crystal & space group & functional & remark & result & measured \\
\hline
monoclinic Li$_5$P$_3$Si & Cc & HSE06 & - & calculated minimum direct band gap 2.03 eV; calculated band gap in the presence of spin-orbit coupling 2.01 eV & - \\
tetragonal AgGaGeSe$_4$ & I$\bar{4}$ & HSE06 & - & calculated minimum direct band gap 2.22 eV; calculated band gap in the presence of spin-orbit coupling 2.12 eV & Ag0.5Ga0.5Ge0.5Se2 (alloy, I-42d): band gap 1.85 eV (optical absorption); AgGaGeSe4 (tetragonal): band gap 2.27 eV \\
rhombohedral La$_3$PaRb$_3$Se$_8$ & R$\bar{3}$m & HSE06 & - & calculated minimum direct band gap 2.07 eV & - \\
triclinic B$_2$H$_{10}$LiN$_2$Na & P$\bar{1}$ & HSE06 & - & calculated minimum direct band gap 5.72 eV; calculated band gap in the presence of spin-orbit coupling 5.56 eV & - \\
orthorhombic dicalcium germanide & - & AM05 & - & calculated minimum direct band gap 0.18 eV & - \\
monoclinic CsI$_4$InMn & P2$_1$/m & r²SCAN+U+rVV10 & - & calculated minimum direct band gap 3.39 eV; calculated band gap in the presence of spin-orbit coupling 3.18 eV & - \\
monoclinic C$_{12}$H$_{13}$NO$_2$ & P2$_1$ & r²SCAN+rVV10 & - & calculated minimum direct band gap 4.41 eV & - \\
monoclinic PrRbSe$_4$Si & P2$_1$ & HSE06 & 4f levels left out & calculated minimum direct band gap 3.06 eV & - \\
monoclinic CdLiO$_2$Rb & C2/m & HSE06 & - & calculated minimum direct band gap 2.86 eV; calculated band gap in the presence of spin-orbit coupling 2.86 eV & - \\
Rb3HoTm2S6 & C2/m & HSE06 & 4f levels left out & calculated minimum direct band gap 3.68 eV & - \\
triclinic C$_{20}$H$_{32}$Cl$_2$MnN$_4$O$_{12}$ & P$\bar{1}$ & r²SCAN+rVV10 & - & calculated minimum direct band gap 0.85 eV & - \\
triclinic CoCr$_2$O$_8$Rb & P$\bar{1}$ & HSE06 & - & calculated minimum direct band gap 3.15 eV; calculated band gap in the presence of spin-orbit coupling 3.04 eV & - \\
triclinic Ba$_2$CuF$_{14}$MgNi$_2$ & P$\bar{1}$ & HSE06 & - & calculated minimum direct band gap 0.66 eV & - \\
K2UBr4F2 & C2/m & HSE06 & - & calculated minimum direct band gap 3.40 eV & - \\
monoclinic AgCrS$_4$Zr & P2/m & HSE06 & - & calculated minimum direct band gap 1.48 eV & - \\
ilmenite-type calcium tin oxide & - & r2SCAN & - & calculated minimum direct band gap 4.09 eV; calculated band gap in the presence of spin-orbit coupling 3.79 eV & band gap 4.4 eV (powder, optical absorption) \\